Formula	Symmetry	System	measured	Functional	Remark	Result
WO₃	P2₁/c	interstitial Ru (Ruᵢ), in the growth limit that most favours this defect	-	r2SCAN with HSE06 band edges	further charges may be stable	formation energy with Fermi level at valence band top (charge +4) -7.78 eV; formation energy with Fermi level at valence band top (charge +3) -5.79 eV; formation energy with Fermi level at valence band top (charge +2) -3.36 eV; formation energy with Fermi level at valence band top (charge +1) -0.34 eV; formation energy with Fermi level at valence band top (charge 0) 2.73 eV
a-SiO₂/a-HfO₂ (oxide layer: 50% Ac + 50% Y)	-	-	-	DFT (r2SCAN)	a learned potential made the glass	threshold shift -0.533 V; added thickness 2.98 Å; energy per cation from its crystalline oxide -0.392 eV
PtGe₁₁O₂₄	C2	-	-	r2SCANh	-	calculated band gap 3.40 eV
MnAl₂Te₄	I-42m	-	-	r2SCAN+rVV10	-	sizes of spin moments (with spin-orbit coupling, Mn) 4.35 μB
C6H12N2PdS4	P-1	-3% biaxial strain in the (100) plane	-	r2SCAN+rVV10	-	volume 10.8 Å³ per atom
Y₃CS₂	C2/m	-	-	DFT (r2SCAN)	-	energy of formation -1.83 eV per atom
PbSb2Te4	P-3m1	no spin	-	DFT (r2SCAN)	-	density 6.66 g/cm³; cohesive energy 2.65 eV/atom; states at Fermi level 0.002 per eV per atom
CoPd₃Sn₄	P-3m1	keeping the CoCu₃Sn₄ lattice	-	MVS	-	density of states within about 0.2 eV of the Fermi level 0.451 states/eV per atom
Na2Ni3Cl8	R-3m	-	-	r2SCAN+U	-	mean electron mass 5.70 electron masses
tetragonal Cu₂S	-	-	volume = 15.02 Å³/atom (diffraction)	r2SCANh	-	volume 14.7 Å³ per atom
(010) Ba₃Ag₂Sn₂ surface	C2/m	d_slab = 12.4 Å	-	DFT-PBEsol	-	surface energy 0.64 J/m²
1T-CrTe₂	P-3m1	-	saturation moment per atom = 0.7 μB (magnetisation)	revPBE	in its own antiferromagnetic order	net moment 0.00 μB per atom